compound  space group  case  method  remark  result  lab value
YbNbO4  C2/c, monoclinic  temperature: 600 K  DFT (r2SCAN)  -  intragrain lattice thermal conductivity along a for a grain size of 100 nm 2.7 W/mK; lattice thermal conductivity along the b axis within a single 100 nm grain 2.2 W/mK; lattice thermal conductivity κ_L of an individual 100 nm crystallite along the c axis 2.7 W/mK  -
trirutile LiFe2F6  P42nm, tetragonal  -  r2SCAN+U  -  Néel temperature T_N 97 K; mean-field ordering temperature 157 K; paramagnetic Curie–Weiss temperature -129 K; magnon bandwidth 21 meV; spin-wave velocity along the fastest direction 5.4 km/s; lowest spin-wave speed c_min 3.2 km/s  Néel temperature 105 K (by neutron diffraction, on a powder)
SrZrP2  R-3m, rhombohedral  temperature: 300, mass of: Zr, mass: 178.5  Boltzmann equation in r2SCAN, with Zr's mass set to 178.5  -  mean phonon Γ/ω at 300 K (r2SCAN BTE, atomic mass of one species altered) 1.12 %; share of κ_lat due to interband phonon tunnelling at 300 K (r2SCAN, Boltzmann equation, mass substitution on one element) 1.11 %; four-phonon contribution to the total scattering rate of heat-carrying phonons at 300 K with one element's mass modified (BTE, r2SCAN) 7.1 %; mean free path above which phonons carry half of the heat at 300 K (Boltzmann transport equation, r²SCAN, altered mass for one element) 22.7 nm  -
Cs2CuCmCl6  Fm-3m, cubic  -  r2SCAN+rVV10  -  E above hull 25 meV/atom; atomisation energy per atom 3.91 eV atom⁻¹; mass density 4.63 g/cm3; net magnetic moment 0.00 μB per formula unit; formation energy with SOC -2.127 eV atom⁻¹  -
Na2CaMoF8  Pmmm  -  r2SCAN+U  -  enthalpy of formation -3.23 eV atom⁻¹  -
NbV2Al4  I4/mmm, tetragonal  -  DFT (r2SCAN)  -  bare Drude plasma energy 2.15 eV; minimum unscreened ħω_p over polarizations 1.95 eV; energy of the lowest-lying plasmon 17.46 eV; opaque-surface solar absorptance α_sol 49 %; T_lum (film thickness 10 nm) 19 %; hyperbolic bandwidth 0.00 eV  -
La3Ni2In7  Cmmm, orthorhombic  -  DFT (r2SCAN)  -  imaginary part of the interband dielectric function at 0.5 eV 49; imaginary part of the interband dielectric function at 0.75 eV 49; imaginary part of the interband dielectric function at 1 eV 48; imaginary part of the interband dielectric function at 1.25 eV 36; imaginary part of the interband dielectric function at 1.5 eV 20; imaginary part of the interband dielectric function at 2 eV 17  -
PmCrWO6  P-31c  -  r2SCAN+U  4f levels left out  E above hull 18 meV/atom; mass density 6.89 g/cm3; μ_net without 4f moments 3 μB per formula unit  -
ZrNbCSi  P-3m1, trigonal  -  PET-MAD-S 1.6 (machine-learned potential)  -  elastic stiffness constant C44 151.5 GPa; Voigt-Reuss-Hill Poisson ratio ν_VRH 0.265; polycrystalline P-wave velocity 6.914 km/s; aggregate shear-wave velocity V_S 3.909 km/s; Debye temperature (elastic) 524.9 K  -
ZrAl2Si  I4/mmm  -  DFT (r2SCAN)  -  worst-axis resistivity scaling figure of merit ρ_0 × λ 14.9 ×10⁻¹⁶ Ω m²  -
InAl3Sb4  Pmm2  -0.8% uniaxial strain along [100]  DFT (r2SCAN)  -  softest optical mode frequency at q = 0 (negative if unstable) 48.10 cm^-1; average high-frequency dielectric constant 11.08; static refractive index n(0) averaged over directions 3.328  -
Mg2Ag8Au  C2/m, monoclinic  -  DFT (r2SCAN)  -  enthalpy of formation -0.10 eV atom⁻¹  -
MgSO4  I-4, tetragonal  -  DFT (r2SCAN)  -  enthalpy of formation -2.06 eV atom⁻¹  MgSO4 (phase not stated): formation enthalpy -1278 kJ/mol, or -2.208 eV/atom (298 K)
La2Zr2O7 pyrochlore  -  Co_Zr defect  r2SCAN with HSE06 band edges  further charges may be stable  zero-phonon line for hole capture in charge state -2 2.82 eV; E_rel (h⁺ capture at q = -2) 0.86 eV; mean phonon energy E_ph for capture of a hole by the -2 charge state 62 meV; lower bound on the Huang–Rhys factor S for hole capture in charge state -2 13.9; free-to-bound emission peak (radiative hole capture, initial q = -2) 1.96 eV  -
FePd4Pt4  I4/mmm, tetragonal  -  DFT (r2SCAN)  -  cell volume per atom 14.9 A^3/atom  -
Tl3CrSb2Te6  C2/m, monoclinic  -  r2SCAN+rVV10  -  Cr–Te nearest-neighbor distance 2.80 Å; Sb–Te nearest-neighbor distance 3.06 Å; Tl–Te nearest-neighbor distance 3.34 Å  -
LaAg6Sn6  Immm, orthorhombic  -  DFT (r2SCAN)  -  bare Drude plasma energy 4.77 eV; minimum unscreened ħω_p over polarizations 4.23 eV; energy of the lowest-lying plasmon 11.85 eV; localized surface plasmon resonance quality factor −ε_1/ε_2 at 633 nm 0.50; opaque-surface solar absorptance α_sol 30 %; T_lum (film thickness 10 nm) 20 %  -
SrAg3Ga2  P6/mmm, hexagonal  -  DFT (r2SCAN)  -  Ag–Ga nearest-neighbor distance 2.73 Å; Sr–Ga nearest-neighbor distance 3.34 Å  -
Ca5Al2Si3O14  C2/c  -  r2SCAN shifted to the HSE06 gap  -  direct optical absorption onset E_onset at 1 μm⁻¹ 7.16 eV; theoretical energy difference ΔE (absorption onset minus band gap) 0.57 eV; direct optical absorption onset E_onset at 10 μm⁻¹ 7.91 eV; α_dir(589 nm) 0.00 per μm; ideal solar cell efficiency η (thickness L = 0.5 μm, direct absorption) 0.0 %  -
FeCo6Ga5  Cmmm, orthorhombic  -  DFT (r2SCAN)  -  gallium 4p occupation number per atom 2.5; gallium 4p band centre (filled states only, Fermi level at zero) -4.48 eV  -
Ruddlesden–Popper Sr3Ti2O7  I4/mmm  (110) surface, ending in half a plane of O over Sr3Ti2O3  DFT (r2SCAN)  -  γ_surf 1.12 J/m2  -
Sr2ScPd4Ge3  P-4m2, tetragonal  -  DFT (r2SCAN)  -  shear modulus G 32.2 GPa; elastic modulus 86.5 GPa; ν 0.34; mass density 7.07 g/cm3; bulk modulus 89.9 GPa; universal anisotropy index A^U 0.34  -
PtTe5  P2/m, monoclinic  -  r2SCAN+rVV10  -  bulk modulus B 42 GPa  -
InGaAlN3  P3m1  -  DFT (PBEsol)  -  effective mass of electrons 0.13 m_e  -
Ge/ZnS0.25Se0.625Te0.125 on Ge(110)  -  -  HSE06 + spin-orbit coupling  this method failed a lab check: barrier for electrons  conduction band offset ΔE_c (positive if lower in Ge) 0.0453 eV  -
BaAgAuF6  C2, monoclinic  -  DFT (LDA)  -  cell volume per atom 15.8 A^3/atom  -
Na2GeSe3  P21/c, monoclinic  -  DFT (LDA)  -  theoretical widest DOS gap near the Fermi level E_F 1.567 eV; theoretical occupied-unoccupied gap 1.567 eV  band gap 2.6 eV (absorption edge in optical transmission)
HgZn2Te2I2  P-4m2, tetragonal  -  r2SCAN+rVV10  -  shear modulus G 12 GPa; elastic modulus 31 GPa  -
Y2TeSe2  Immm, orthorhombic  H_i defect, under the most favorable growth conditions for the defect  r2SCAN+rVV10 with HSE06 band edges  -  energy of defect formation with the Fermi level at the gap centre 1.35 eV  -
BiRh3S6  P2/c, monoclinic  -  r2SCAN+rVV10  -  theoretical minimum direct band gap 0.30 eV  -
CaZn3Ga  I4mm  -  DFT (r2SCAN)  -  shear modulus G 29.7 GPa; elastic modulus 77.3 GPa; ν 0.30; mass density 5.45 g/cm3; bulk modulus 64.4 GPa; universal anisotropy index A^U 0.33  -
Y2RuGa  P4/mmm, tetragonal  -  DFT (r2SCAN)  -  volume-normalized absorption cross section of a small nanosphere in water (400–700 nm) 15 μm²/μm³; volume-normalized absorption cross section of a small nanosphere in water (700–1350 nm) 7.0 μm²/μm³  -